DFT results

Task: estimate the DFT (r2SCAN) result for the Lu–GaSb(100) interface.
Answer: interface energy per unit area -1.62 J/m2

Q: What does r2SCAN shifted to the HSE06 gap give for monoclinic ordered Rb₀.₅Na₀.₅BiO₂ [C2]?
A: The refractive index along the b axis at 589 nm is 1.96, the 589 nm index of refraction with vibration direction approximately normal to (100) is 2.02 and the refractive index n for 589 nm light polarised at 6° to the c axis is 2.14.

Task: estimate the r2SCAN+rVV10 result for orthorhombic Si₂N₂O(110)/rhombohedral LaAlO₃(0001).
Answer: W_sep 2.12 J/m2, shortest interfacial contact distance 1.68 Å and interfacial dipole energy 2.80 eV

Task: estimate the TPSSh result for hexagonal perovskite BaNiO₃ (+1% isotropic strain within the (112̄0) plane).
Answer: calculated band gap 2.54 eV

Q: What does GW (G0W0 from r2SCAN) give for CdZnSe2 [P-4m2]?
A: The calculated direct band gap is 2.12 eV, the quasiparticle weight at the valence band maximum is 0.77, the Z(CBM) is 0.80, the bandgap calculated with spin–orbit coupling (SOC) is 2.00 eV and the calculated min. direct gap (incl. SOC) is 2.00 eV.
In experiments on CdZnSe2 (alloy, F-43m), the band gap is 2.1 eV (experimental value quoted from Adachi's 2009 compilation).

Q: What does DFT (r2SCAN) give for orthorhombic SrPd₂Ga₅ [Immm]?
A: The electronic density of states at the Fermi level N(EF) is 0.27 per eV per atom.

Task: estimate the r2SCAN with HSE06 band edges result for a B-on-Dy substitution in cubic Dy2O3 (8a site at (0, 0, 0)).
Answer: 300 K emission peak width (FWHM) for capture of a CBM electron by the +1 charge state 0.63 eV

Q: What does r2SCAN0 give for orthorhombic HfGeO₄ [Pmmm]?
A: The calculated direct gap Eg,dir is 4.205 eV.

Task: estimate the r2SCAN+rVV10 result for tetragonal ordered GaSb₀.₅P₀.₅ [P4̄m2] (at T = 600 K).
Answer: phonon frequency below which 50% of the heat is carried for a grain size of 100 nm 64 cm^-1 and phonon frequency below which 90% of the heat is carried for a grain size of 100 nm 138 cm^-1

Task: estimate the r2SCAN+rVV10 result for hexagonal SrAs [P6̄2m].
Answer: dE_g/dP 10.4 meV/GPa, calculated dE_g/d ln V -0.46 eV, calculated dE_g^dir/d ln V -1.15 eV and B 44.7 GPa

Task: estimate the evGW0 result for 1T-ZrS₂.
Answer: calculated band gap 1.96 eV
In the lab, it shows a band gap of 1.82 eV.

Q: What does r2SCAN + SOC give for p-type carriers in triclinic LiGaMo₂O₈ [P1̄] (remark: The holes are so heavy that they may hop rather than move in bands, which the calculation assumes)?
A: The S at carrier concentration 1e+18 cm⁻³ and T = 600 K is 842 μV K⁻¹, the S at carrier concentration 1e+19 cm⁻³ and T = 600 K is 644 μV K⁻¹, the S at carrier concentration 1e+20 cm⁻³ and T = 600 K is 446 μV K⁻¹ and the S at carrier concentration 1e+21 cm⁻³ and T = 600 K is 252 μV K⁻¹.

Q: What does DFT (r2SCAN) give for monoclinic Sr₃Pd₄Zn₂ [C2/m]?
A: The electronic density of states at the Fermi level N(EF) is 0.43 per eV per atom.

Q: What does DFT (r2SCAN) give for SrAlIO6 [P-31c] (at 300 K)?
A: The lattice thermal conductivity κL in the a direction is 10 W m⁻¹ K⁻¹, the lattice thermal conductivity along the b axis is 10 W m⁻¹ K⁻¹ and the lattice part of the thermal conductivity along c is 5.3 W m⁻¹ K⁻¹.

Q: What does BLYP give for the orthorhombic TaAsTe (001) surface [Immm] (12.9 Å thin film)?
A: The E_vac − EF is 4.48 eV.

Task: estimate the r2SCAN+rVV10 with HSE06 band edges result for F_Se in monoclinic As₂Se₃ [C2/m] (Wyckoff position 4i (0.27, 0, 0.33), at the chemical potential limit that most favours the defect).
Answer: E_form (EF at midgap) 0.73 eV

Q: What does DFT (r2SCAN) give for ZrTi2Rh2In3 [Amm2]?
A: The V/N is 18.4 Å^3/atom.

Task: estimate the r2SCAN+rVV10 shifted to the HSE06 gap result for Cs2NaTlSb2 [Ibam].
Answer: refractive index n along [100] at λ = 589 nm 2.88, refractive index along the b axis at 589 nm 3.17 and nc(589 nm) 4.90

Q: What does DFT (r2SCAN) give for monoclinic Mg₅Ir [C2/m]?
A: The B0 is 52 GPa.

Task: estimate the r2SCAN+D4 result for cubic Kr [Fm3̄m].
Answer: electron effective mass 0.47 m_e
Experimentally, Kr (solid, Fm-3m) has an electron mass of 0.5 m_e (from Wannier series of methyl iodide impurity, impurity absorption spectra).

Task: estimate the DFT (r2SCAN) result for BaAg6Sn2 [P4/mmm].
Answer: optical absorption per unit volume of a small spherical particle in water between 400 and 700 nm 20 μm²/μm³ and optical absorption per unit volume of a small spherical particle in water between 700 and 1350 nm 7.0 μm²/μm³

Q: What does DFT (r2SCAN) give for rhombohedral Ni₃C?
A: The temperature coefficient of resistivity at 300 K is 0.38 % per K, the electrical resistivity at 77 K is 3.9 micro-ohm cm, the resistivity of a 8 nm nanowire along the most favorable of the three axes at 300 K is 30 micro-ohm cm, the current-weighted MFP at 300 K is 4.4 nm, the Drude scattering time τ at 300 K is 13 fs and the Wiedemann–Franz estimate of κe at T = 300 K is 26 W m⁻¹ K⁻¹.

Task: estimate the r2SCAN+D3(BJ) result for Bi2Te3-type In₂Te₃ [R3̄m].
Answer: ρ 6.593 g/cm^3, mean nearest-neighbour distance 2.933 Å, lattice parameter along the a axis 4.270 Å, cell length c 29.30 Å and d_avg (Te site to first-shell neighbours) 3.013 Å
Experimentally, it has a = 4.27, c = 29.65 Å (tetradymite type, high-pressure phase). Experimentally, In2Te3 (sphalerite, F-43m) has a density of 5.8 g/cm³ (high-temperature form).

Task: estimate the PBEsol+DMFT at 600 K result for Ti3CN2 [Immm].
Answer: magnetic-ion PDOS normalized to the total DOS at the poorer DMFT gap edge (0 when the gap is absent or determined by a wide band) 0.00 %

Q: What does r2SCAN shifted to the HSE06 gap give for monoclinic Na₃BiO₄ [P2/c]?
A: The calculated absorption threshold measured from the band-gap energy is 0.32 eV, the photon energy at which the direct absorption coefficient reaches 10 μm⁻¹ is 3.42 eV, the absorption coefficient at 589 nm from direct transitions is 0.00 per μm and the ideal solar conversion efficiency of a 0.5 micron thick PV cell without phonon-assisted absorption is 6.1 %.

Task: estimate the HSE06+D3 result for 3C-SiC.
Answer: calculated band gap 2.21 eV
As measured, it has a band gap of 2.4 eV (3C, 300 K).

Task: estimate the DFT (r2SCAN) result for rhombohedral Sr₇Hf(BO₃)₆ [R3̄].
Answer: rms atomic displacement of strontium per Cartesian direction at 298 K 0.096 Å, rms atomic displacement of hafnium per Cartesian direction at 298 K 0.069 Å, rms atomic displacement of boron per Cartesian direction at 298 K 0.085 Å and rms atomic displacement of oxygen per Cartesian direction at 298 K 0.109 Å

Task: estimate the DFT (r2SCAN) result for orthorhombic Ba₂OF₂ [Ibam].
Answer: me* along c 0.42 m_e, electron effective mass me* along the b direction 0.57 m_e and me*[100] 0.62 m_e

Task: estimate the DFT (r2SCAN) result for cubic WAl [Fd3̄m].
Answer: formation enthalpy -0.07 eV/atom

Q: What does r2SCAN+U give for Ba2CoReO6 [Fm-3m]?
A: The principal component of the electric field gradient at the barium site is -1.96 ×10²¹ V/m², the η of the EFG at Ba is 0.00, the Ba NQCC (absolute value) is 11.2 MHz, the highest ν_NQR(Ba) is 5.60 MHz, the principal component of the electric field gradient at the cobalt site is 8.82 ×10²¹ V/m² and the η of the EFG at Co is 0.00.

Q: What does PBEsol+D3 give for the (010) surface of AgInSe2 [Pna21] (4.3 Å film)?
A: The calculated band gap is 1.70 eV.
Measurements on bulk AgInSe2 (I-42d) find a band gap of 1.18 eV.

Task: estimate the hybrid DFT (HSE06) result for LiCa5Hg5Sn [Imm2].
Answer: calculated band gap 0.00 eV